Crystal; Space group; Theory; Remark; Result; experiment
SnGa4Se7; Pc; r2SCAN+rVV10; without LO-TO splitting; highest-frequency Γ mode without LO–TO splitting 291 1/cm; -
RhAg2F5; Cmcm; HSE06; -; computed bandgap energy 2.6 eV; -
Fe3N; P-6m2; PBEsol+SOC; -; net magnetization 0.7 μ_B/atom; Fe3N (P6322): net moment 1.5 μB/atom
Sr3SbO6; R-3; r2SCAN; -; average spin moment per O atom including induced moments 0.17 μB; -